Q: What does r2SCAN+rVV10 shifted to the HSE06 gap give for Cs2AgRhBr6 [Fm-3m, cubic]?
A: The refractive index extrapolated to infinite wavelength is 2.32, the optical dielectric constant is 5.39, the refractive index at 589 nm is 2.67, the optical absorption edge at 1 μm⁻¹ (direct transitions only) is 2.34 eV, the theoretical absorption threshold measured from the band-gap energy is 0.80 eV and the optical absorption edge at 10 μm⁻¹ (direct transitions only) is 2.83 eV.

Task: estimate the r2SCAN+rVV10 shifted to the HSE06 gap result for Rb4ScPu3Se8 [R-3m].
Answer: refractive index extrapolated to infinite wavelength 2.30, optical dielectric constant 5.27, refractive index at 589 nm 2.63, long-wavelength Δn 0.231, double refraction for 589 nm light 0.540 and optical absorption edge at 1 μm⁻¹ (direct transitions only) 2.13 eV

Q: What does r2SCAN+rVV10 shifted to the HSE06 gap give for PuSe2Br2 [P-1, triclinic]?
A: The refractive index extrapolated to infinite wavelength is 2.62, the optical dielectric constant is 6.88, the refractive index at 589 nm is 2.12, the long-wavelength Δn is 0.308, the double refraction for 589 nm light is 0.472 and the optical absorption edge at 1 μm⁻¹ (direct transitions only) is 1.04 eV.

Task: estimate the r2SCAN+rVV10 shifted to the HSE06 gap result for CsNb6I11 [P6_322, hexagonal].
Answer: refractive index extrapolated to infinite wavelength 2.62, optical dielectric constant 6.88, refractive index at 589 nm 2.63, long-wavelength Δn 0.061, double refraction for 589 nm light 0.207 and optical absorption edge at 1 μm⁻¹ (direct transitions only) 1.32 eV

Task: estimate the r2SCAN+rVV10 shifted to the HSE06 gap result for La2MnSnSe5 [Cmc2_1, orthorhombic].
Answer: refractive index extrapolated to infinite wavelength 3.13, optical dielectric constant 9.81, refractive index at 589 nm 3.85, long-wavelength Δn 0.010, double refraction for 589 nm light 0.128 and optical absorption edge at 1 μm⁻¹ (direct transitions only) 1.60 eV

Q: What does r2SCAN+U shifted to the HSE06 gap give for Ca3Mn(SO4)2(OH)6·3H2O [P6_3/mmc, hexagonal]?
A: The refractive index extrapolated to infinite wavelength is 1.65, the optical dielectric constant is 2.71, the refractive index at 589 nm is 1.67, the long-wavelength Δn is 0.029, the double refraction for 589 nm light is 0.031 and the constringence is 42.
Experimentally, Ca3Mn(SO4)2(OH)6(H2O)3 (despujolsite, P-62c) has a refractive index of 1.656 (single crystal, at 589 nm, in the basal plane).

Task: estimate the r2SCAN shifted to the HSE06 gap+SOC result for Na2BiSbS4 [P2/m].
Answer: refractive index extrapolated to infinite wavelength 3.06, optical dielectric constant 9.35, refractive index at 589 nm 3.78, long-wavelength Δn 0.311, double refraction for 589 nm light 0.818 and optical absorption edge at 1 μm⁻¹ (direct transitions only) 1.71 eV

Task: estimate the r2SCAN+rVV10 shifted to the HSE06 gap result for C15H10N2OS [P-1, triclinic].
Answer: refractive index extrapolated to infinite wavelength 1.89, optical dielectric constant 3.58, refractive index at 589 nm 2.00, long-wavelength Δn 0.481, double refraction for 589 nm light 0.611 and constringence 8.9

Task: estimate the r2SCAN shifted to the HSE06 gap result for Ba2ScO3Cl [P4/nmm].
Answer: refractive index extrapolated to infinite wavelength 1.91, optical dielectric constant 3.64, refractive index at 589 nm 1.94, long-wavelength Δn 0.027, double refraction for 589 nm light 0.028 and constringence 40

Task: estimate the r2SCAN+rVV10 shifted to the HSE06 gap result for S [P3121].
Answer: refractive index extrapolated to infinite wavelength 2.32, optical dielectric constant 5.38, refractive index at 589 nm 2.45, long-wavelength Δn 0.611, double refraction for 589 nm light 0.712 and constringence 12
In experiments on S (α, orthorhombic, Fddd), the refractive index is 2.0377 (at 589 nm, orthorhombic) and the size of the birefringence is 0.287 (single crystal, at 589 nm).

Task: estimate the r2SCAN+rVV10 shifted to the HSE06 gap result for C16H48Si8 [P-1, triclinic].
Answer: refractive index extrapolated to infinite wavelength 1.73, optical dielectric constant 2.99, refractive index at 589 nm 1.77, long-wavelength Δn 0.056, double refraction for 589 nm light 0.070 and constringence 27

Task: estimate the r2SCAN shifted to the HSE06 gap result for CaPtF6 [C2/m, monoclinic].
Answer: refractive index extrapolated to infinite wavelength 1.53, optical dielectric constant 2.34, refractive index at 589 nm 1.54, long-wavelength Δn 0.005, double refraction for 589 nm light 0.006 and constringence 51

Q: What does r2SCAN shifted to the HSE06 gap give for KTaTeO6 [P-31c, trigonal]?
A: The refractive index extrapolated to infinite wavelength is 1.80, the optical dielectric constant is 3.25, the refractive index at 589 nm is 1.84, the long-wavelength Δn is 0.125, the double refraction for 589 nm light is 0.139 and the constringence is 34.

Task: estimate the r2SCAN shifted to the HSE06 gap result for La3PuO4Cl4 [Pmm2, orthorhombic].
Answer: refractive index extrapolated to infinite wavelength 1.92, optical dielectric constant 3.70, refractive index at 589 nm 1.95, long-wavelength Δn 0.035, double refraction for 589 nm light 0.037 and constringence 48

Task: estimate the r2SCAN+U shifted to the HSE06 gap result for AcMo(BO3)2 [R-3, rhombohedral].
Answer: refractive index extrapolated to infinite wavelength 1.88, optical dielectric constant 3.55, refractive index at 589 nm 1.92, long-wavelength Δn 0.077, double refraction for 589 nm light 0.084 and constringence 40

Q: What does r2SCAN+rVV10 shifted to the HSE06 gap give for Cs3Rb(TeO3)2 [P-3m1, trigonal]?
A: The refractive index extrapolated to infinite wavelength is 1.74, the optical dielectric constant is 3.04, the refractive index at 589 nm is 1.78, the long-wavelength Δn is 0.069, the double refraction for 589 nm light is 0.079 and the constringence is 30.

Task: estimate the r2SCAN+rVV10 shifted to the HSE06 gap result for K2LiPaS4 [P2/m, monoclinic].
Answer: refractive index extrapolated to infinite wavelength 2.18, optical dielectric constant 4.75, refractive index at 589 nm 2.30, long-wavelength Δn 0.222, double refraction for 589 nm light 0.275 and constringence 11

Q: What does r2SCAN shifted to the HSE06 gap give for K2Be2AmF8 [R-3m]?
A: The refractive index extrapolated to infinite wavelength is 1.50, the optical dielectric constant is 2.26, the refractive index at 589 nm is 1.53, the long-wavelength Δn is 0.003, the double refraction for 589 nm light is 0.010 and the optical absorption edge at 1 μm⁻¹ (direct transitions only) is 3.90 eV.

Task: estimate the r2SCAN shifted to the HSE06 gap result for Fr2PuO4 [I4/mmm, tetragonal].
Answer: refractive index extrapolated to infinite wavelength 2.02, optical dielectric constant 4.08, refractive index at 589 nm 2.11, long-wavelength Δn 0.011, double refraction for 589 nm light 0.058 and optical absorption edge at 1 μm⁻¹ (direct transitions only) 2.59 eV

Q: What does r2SCAN+rVV10 shifted to the HSE06 gap give for KMgAlBr6 [P-31c, trigonal]?
A: The refractive index extrapolated to infinite wavelength is 1.78, the optical dielectric constant is 3.16, the refractive index at 589 nm is 1.81, the long-wavelength Δn is 0.019, the double refraction for 589 nm light is 0.022 and the constringence is 35.

Task: estimate the r2SCAN shifted to the HSE06 gap result for ThO2 [Pnma].
Answer: refractive index extrapolated to infinite wavelength 2.14, optical dielectric constant 4.59, refractive index at 589 nm 2.18, long-wavelength Δn 0.022, double refraction for 589 nm light 0.025 and constringence 43
Measurements on ThO2 (Fm-3m) find an electronic permittivity of 4.3 (square of refractive index above lattice frequencies). Measurements on ThO2 (thorianite, fluorite type, Fm-3m) find a refractive index of 2.2 (at 589 nm, natural mineral, index varies).

Q: What does r2SCAN+rVV10 shifted to the HSE06 gap give for RbPbPS4 [P2_12_12_1, orthorhombic]?
A: The refractive index extrapolated to infinite wavelength is 2.31, the optical dielectric constant is 5.33, the refractive index at 589 nm is 2.43, the long-wavelength Δn is 0.089, the double refraction for 589 nm light is 0.126 and the constringence is 14.

Q: What does r2SCAN+rVV10 shifted to the HSE06 gap give for BaTiS3 [P2_1/m, monoclinic]?
A: The refractive index extrapolated to infinite wavelength is 2.65, the optical dielectric constant is 7.00, the refractive index at 589 nm is 3.24, the long-wavelength Δn is 0.351, the double refraction for 589 nm light is 1.230 and the optical absorption edge at 1 μm⁻¹ (direct transitions only) is 1.97 eV.
Experiment gives BaTiS3 (P63/mmc) a refractive index of 3.37 (along c, polarised FTIR with ellipsometry). Experiment gives BaTiS3 (hexagonal, P63cm) a size of the birefringence of 0.76 (single crystal, maximum value).

Q: What does r2SCAN shifted to the HSE06 gap give for Al2B12H12 [Fm-3, cubic]?
A: The refractive index extrapolated to infinite wavelength is 1.98, the optical dielectric constant is 3.92, the refractive index at 589 nm is 2.06, the constringence is 18, the optical absorption edge at 1 μm⁻¹ (direct transitions only) is 4.36 eV and the theoretical absorption threshold measured from the band-gap energy is 0.23 eV.

Task: estimate the r2SCAN shifted to the HSE06 gap result for PmRhH6 [R-3m].
Answer: refractive index extrapolated to infinite wavelength 2.62, optical dielectric constant 6.86, refractive index at 589 nm 2.83, long-wavelength Δn 0.076, double refraction for 589 nm light 0.115 and optical absorption edge at 1 μm⁻¹ (direct transitions only) 3.17 eV

Q: What does r2SCAN+U+rVV10 shifted to the HSE06 gap give for CH2CoO3 [R-3, rhombohedral]?
A: The refractive index extrapolated to infinite wavelength is 1.62, the optical dielectric constant is 2.63, the refractive index at 589 nm is 1.64, the long-wavelength Δn is 0.052, the double refraction for 589 nm light is 0.056 and the constringence is 42.

Q: What does r2SCAN shifted to the HSE06 gap give for Sr3MnN3 [Cmcm, orthorhombic]?
A: The refractive index extrapolated to infinite wavelength is 2.54, the optical dielectric constant is 6.43, the refractive index at 589 nm is 2.82, the long-wavelength Δn is 0.172, the double refraction for 589 nm light is 0.239 and the optical absorption edge at 1 μm⁻¹ (direct transitions only) is 1.83 eV.

Q: What does r2SCAN+rVV10 shifted to the HSE06 gap give for C7H12N12O4S [P-1, triclinic]?
A: The refractive index extrapolated to infinite wavelength is 1.80, the optical dielectric constant is 3.23, the refractive index at 589 nm is 1.86, the long-wavelength Δn is 0.448, the double refraction for 589 nm light is 0.530 and the constringence is 14.

Task: estimate the r2SCAN+rVV10 shifted to the HSE06 gap result for Na4PmTm3Te8 [R-3m, rhombohedral].
Answer: refractive index extrapolated to infinite wavelength 2.62, optical dielectric constant 6.88, refractive index at 589 nm 2.96, long-wavelength Δn 0.177, double refraction for 589 nm light 0.324 and optical absorption edge at 1 μm⁻¹ (direct transitions only) 2.77 eV

Q: What does r2SCAN shifted to the HSE06 gap+SOC give for SrCaPb2Cl8 [P2/m]?
A: The refractive index extrapolated to infinite wavelength is 1.86, the optical dielectric constant is 3.45, the refractive index at 589 nm is 1.91, the long-wavelength Δn is 0.057, the double refraction for 589 nm light is 0.063 and the constringence is 22.

Task: estimate the r2SCAN+U shifted to the HSE06 gap result for RaV2(P2O7)2 [P-1, triclinic].
Answer: refractive index extrapolated to infinite wavelength 1.66, optical dielectric constant 2.74, refractive index at 589 nm 1.67, long-wavelength Δn 0.039, double refraction for 589 nm light 0.046 and constringence 43

Q: What does r2SCAN+rVV10 shifted to the HSE06 gap give for RbNa2As [Pmmn, orthorhombic]?
A: The refractive index extrapolated to infinite wavelength is 2.65, the optical dielectric constant is 7.01, the refractive index at 589 nm is 2.92, the long-wavelength Δn is 0.156, the double refraction for 589 nm light is 0.288 and the optical absorption edge at 1 μm⁻¹ (direct transitions only) is 0.82 eV.